Computed values

r2SCAN+rVV10 run on LiNb₂Po₄OCl₁₀ (P1) finished: minimum niobium–oxygen bond distance d_min = 1.88 Å, minimum niobium–chlorine bond distance d_min = 2.31 Å, minimum lithium–chlorine bond distance d_min = 2.32 Å, dNN(Po–Po) = 2.88 Å
ωB97X run on wurtz-stannite MgCu₂SiS₄, W_Mg defect, site fraction 1/4 finished: calculated widest DOS gap near the Fermi level EF = 5.653 eV, calculated E_LUMO − E_HOMO = 5.653 eV, total magnetization of the cell = 2 μB, largest atomic spin magnetic moment = 1.288 μB [experiment: undoped MgCu2SiS4 (Pmn21): band gap 3.2 eV (powder, UV/Vis/NIR diffuse reflectance)]
r²SCAN run on divanadium pentoxide (V₂O₅) (P-1) finished: minimum vanadium–oxygen bond distance d_min = 1.63 Å
AM05 run on Pb4CdS3Se2 (R3m) (remark: doubtful) finished: electron effective mass = 0.15 m_0
r2SCAN + spin-orbit coupling run on NaZn₃(H₂AsO₄)(AsO₄)₂ (C2/c) finished: VB spin splitting = 0.00 meV, VB spin-splitting coefficient α = 0.00 eV Å, CB spin splitting = 0.00 meV, conduction-band spin-splitting coefficient α = 0.00 eV Å
r2SCAN+rVV10 run on MnSn₅Se₆ (C2/m), (10-1) surface plane, terminated by Se over MnSn₅Se₄ finished: surface energy per unit area = 0.31 J m⁻²
r2SCAN+rVV10 run on Au(111) on Si2N2O(010) (sinoite structure) finished: equilibrium interface separation deq = 2.08 Å
r²SCAN run on La₂Mg₃In₄ (Cmce) finished: hyperbolic bandwidth = 0.00 eV, mean ε2 over 800–2500 nm (interband only, no Drude term) = 45
PBEsol run on ordered Al₀.₂₅Ga₀.₇₅As₀.₂₅Sb₀.₇₅ (P3m1) finished: mean atomic volume = 27.3 A^3/atom
r²SCAN run on PmHTe (P-6m2) finished: EFG tensor eigenvalue Vzz for H = -0.36 ×10²¹ V/m², EFG asymmetry (H) = 0.00, magnitude of the H quadrupole coupling constant = 0.025 MHz, highest-frequency H NQR line = 0.019 MHz, EFG tensor eigenvalue Vzz for Te = 7.73 ×10²¹ V/m², EFG asymmetry (Te) = 0.00
r²SCAN run on Nb₃V₂Mo₃ (Immm) finished: real dielectric function ε1(633 nm) = -5.8, ε2 at 633 nm = 28
r2SCAN+rVV10 run on Pd3As2S8 (P-3m1) finished: n(Pd 4d) per atom summed over filled states = 8.9, band center ε_4d − E_VBM of occupied Pd states = -2.36 eV, n(As 4s) per atom summed over filled states = 1.5, band center ε_4s − E_VBM of occupied As states = -12.68 eV, n(As 4p) per atom summed over filled states = 2.7, n(S 3p) per atom summed over filled states = 4.4
rev-vdW-DF2 run on SeO2 (Pmc21), +1% biaxial strain in the (010) plane (remark: doubtful: it relaxed to a cell whose proportions differ from the given one's by over 8%) finished: directional harmonic mean hole mass ⟨1/mh*⟩⁻¹ = 2.635 m_0, median optical excitation energy = 6.232 eV, elastic strain energy = 0.348 meV atom⁻¹, mean biaxial stress (tension positive) = 0.649 GPa
r2SCAN+rVV10 run on Ca₄BiBr₅ (C2/m) finished: E_form = -1.98 eV per atom
PBEsol run on GaAl3N4 (P-4m2), -2.4% biaxial strain in the (001) plane finished: elastic strain energy = 11.07 meV atom⁻¹, mean biaxial stress (tension positive) = -7.076 GPa
HISS run on TiNb₂Mo (Fm-3m), (110) surface plane, 11.3 Å thick film finished: calculated electronic band gap = 0.00 eV